First-principles data

* monoclinic Cu2InSn2 (space group C2/c): DFT-r2SCAN resistivity × MFP, worst axis 17.3 ×10⁻¹⁶ Ω m²
* AuAl7 (space group Fm-3m): DFT-r2SCAN mean net atomic charge of Au from Bader analysis -2.36 e, mean net atomic charge of Al from Bader analysis 0.34 e
* monoclinic AgAuSe (space group C2/m): DFT-r2SCAN real part of the relative permittivity at 633 nm 14, ε_2 at 633 nm 5.7
* Cmc21 Si2N2O(010) on I4/mmm Ba2SnO4(001): r2SCAN+rVV10 ideal work of separation (W_sep) 1.64 J/m2, minimum interfacial distance 1.63 angstrom, interface dipole 3.84 eV
* Mn2Fe(CN)6 (space group P-31m): DFT-r2SCAN manganese electric field gradient (V_zz) 0.33 ×10²¹ V/m², manganese electric field gradient (EFG) asymmetry parameter 0.00, magnitude of C_Q(Mn) 2.59 MHz, highest pure quadrupole resonance frequency of manganese 0.778 MHz, iron electric field gradient (V_zz) -0.98 ×10²¹ V/m², iron electric field gradient (EFG) asymmetry parameter 0.00
* 1L-MoSSe (S side down)/NbS2: r2SCAN+rVV10 with HSE06 band edges (remark: this method failed a lab check: a barrier's change between two contacts, against spectra) Schottky barrier to the conduction band 1.507 eV, Schottky barrier to the valence band 0.44 eV
* tetragonal PtAsO4 (space group I41md): DFT-HSE06 calculated electronic band gap 0.00 eV
* Sc12Co6Ga (space group Im-3): DFT-r2SCAN 3d orbital population per Sc atom (occupied states) 1.9, occupied Sc 3d band center relative to the Fermi level -1.43 eV, 3d orbital population per Co atom (occupied states) 8.0, occupied Co 3d band center relative to the Fermi level -1.90 eV, 4s orbital population per Ga atom (occupied states) 1.3, occupied Ga 4s band center relative to the Fermi level -6.09 eV
* hexagonal tin monosulfide (space group P63/mmc): DFT-PBEsol V/N 23.7 Å3/atom; vs experiment: SnS (Pnma): volume = 24.54 Å³/atom (diffraction)
* orthorhombic Pt2RhGe (space group Fmmm): DFT-r2SCAN R(450 nm) 59 %, R(550 nm) 58 %, R(633 nm) 59 %, R(650 nm) 59 %
* monoclinic BaCuMgF7 (space group P21/c), T = 300 K: DFT-r2SCAN cubic anharmonic force as a percentage of the harmonic force at classical thermal displacements 19, percent 4-phonon contribution to τ⁻¹ of heat-carrying phonons 6, off-diagonal contribution to lattice thermal conductivity in percent 19
* tetragonal Hf2ZrNb (space group P4/mmm): DFT-r2SCAN Hf 5d contribution to N(E_F) in states per eV per Hf atom 1.16, Zr 4d contribution to N(E_F) in states per eV per Zr atom 1.44, Nb 4d contribution to N(E_F) in states per eV per Nb atom 1.18
* orthorhombic AgSb (space group Cmcm): r2SCAN+rVV10 d_NN(Ag–Ag) 2.93 angstrom, Ag–Sb nearest-neighbor distance 3.01 angstrom
* orthorhombic MgCdInBi (space group Pmmm): DFT-r2SCAN V/N 25.5 Å3/atom
* tetragonal IrWO4 (space group I41md): r2SCAN+SOC density of electronic states g(E) within roughly 0.4 eV on either side of the Fermi level 0.138 states/eV per atom, maximum spin magnetic moment on a single atom 0.858 μ_B, maximum on-site orbital magnetic moment (absolute value) 0.145 μ_B
* stillwellite-type BaBAsO5, holes: r2SCAN + SOC max. power factor/τ (T = 300 K) 16 ×10¹⁰ W/(m K² s), max. power factor/τ (T = 600 K) 21 ×10¹⁰ W/(m K² s), max. power factor/τ (T = 900 K) 23 ×10¹⁰ W/(m K² s)
* NiCu2Au (space group Pmmm): DFT-r2SCAN formation energy 0.03 eV atom⁻¹
* monoclinic VHBr4 (space group C2/c): DFT-HSE06 calculated minimum direct band gap 2.43 eV
* tetragonal HfCuIn2 (space group P4/mmm): DFT-r2SCAN resistivity × MFP, worst axis 17.1 ×10⁻¹⁶ Ω m²
* (11-20) rhombohedral Hg2In2S surface (space group R-3m): r2SCAN+rVV10 electron work function 4.06 eV
* Ir3Sn2Ge2 (space group C2/m): DFT-r2SCAN R(450 nm) 46 %, R(550 nm) 50 %, R(633 nm) 49 %, R(650 nm) 49 %
* tetragonal ordered Ge0.5Si0.5S2 (space group I-4): DFT-r2SCAN shear elastic modulus 19 GPa, E-modulus 46 GPa
* monoclinic TaWMo3 (space group Cm), -3.6% biaxial strain parallel to (001), zero out-of-plane strain: DFT-r2SCAN mean nearest-neighbour distance 2.637 angstrom, minimum first-shell coordination distance d_min of Ta 2.667 angstrom, maximum first-shell Ta–neighbour separation r_max 2.765 angstrom
* (010) triclinic Fe3Al2Si3 surface (space group P-1), spin-restricted: r2SCAN+rVV10 electron work function 4.84 eV
* trigonal Fr3Sn2Br9 (space group P-3m1): r2SCAN+rVV10 tin electric field gradient (V_zz) -3.21 ×10²¹ V/m², tin electric field gradient (EFG) asymmetry parameter 0.00
* SrSn3Se4 (space group Pm): r2SCAN+rVV10 potential-well depth of the polar phase (upper limit) 14.8 meV atom⁻¹, total-energy difference E(nonpolar reference) − E(polar) 14.8 meV atom⁻¹
* monoclinic C10H4I2 (space group P21/c): r2SCAN+rVV10 iodine electric field gradient (V_zz) 132 ×10²¹ V/m², iodine electric field gradient (EFG) asymmetry parameter 0.02, magnitude of C_Q(I) 2191 MHz, highest pure quadrupole resonance frequency of iodine 657 MHz
* rhombohedral TaNbCN (space group R-3m), uniaxially strained by +2.4% along [0001]: TPSS density of electronic states g(E) within roughly 0.2 eV on either side of the Fermi level 0.282 states/eV per atom
* monoclinic CdGePAs (space group Cc), Si on the P site (SiP), 1 in every 8 substituted: MACE-MPA-0+D3(BJ) (machine-learned potential) substitution energy E_sub 0.83 eV
* hexagonal MgPtZn (space group P-62m): DFT-r2SCAN Pt 5d contribution to N(E_F) in states per eV per Pt atom 0.15, Zn 3d contribution to N(E_F) in states per eV per Zn atom 0.009
* tetragonal CoNi3Al4 (space group P4/mmm): DFT-r2SCAN R(450 nm) 42 %, R(550 nm) 35 %, R(633 nm) 42 %, R(650 nm) 44 %
* a-Te0.41Ge0.37Sb0.22: r2SCAN with HSE06's shift (remark: a learned potential made the glass; this method failed a lab check: Tauc gap, between like materials) calculated Tauc band gap 0.321 eV